First-principles data

[DFT-r2SCAN] Ti7VN8 in No. 225, neutral Ti vacancy defect (Va_{Ti}), site 4a at 0 0 0, Ti-rich: formation energy E_f = 2.83 eV
[GW (G0W0 from r²SCAN)] Ba2OTe in P4/nmm: computed bandgap = 3.26 eV [experimental value: band gap = 2.93 eV (single crystal, optical absorption edge)]
[DFT-r2SCAN] HfZr5In6 in No. 71: reflectance (λ = 450 nm) = 45 %, reflectance (λ = 550 nm) = 45 %, reflectance (λ = 633 nm) = 49 %, reflectance (λ = 650 nm) = 49 %
[r²SCAN+U] Y-114 in No. 9: computed direct gap E_g^dir = 0.83 eV
[DFT-r2SCAN] TcRu3 in No. 51, (101) facet: WF = 4.44 eV
[DFT-HSE06] amorphous AlN, interstitial C, mean over sites (remark: this method missed its lab check in oxides; a learned potential made the glass; often inside a band): vertical charge transition level above the VBM, charge -1 to -2 = 3.84 eV, energy separation from the vertical -1 → -2 level up to the conduction band edge = -0.33 eV
[r²SCAN+rVV10] Ag2HgCl4 in No. 121: hole eff. mass (ab plane) = 2.4 m_0, hole mass parallel to the c-axis = 1.9 m_0
[DFT-HSE06] Ru3RhAl4 in No. 65 (remark: doubtful: it includes the strain energy of another functional's geometry): formation energy per atom = -1.00 eV/atom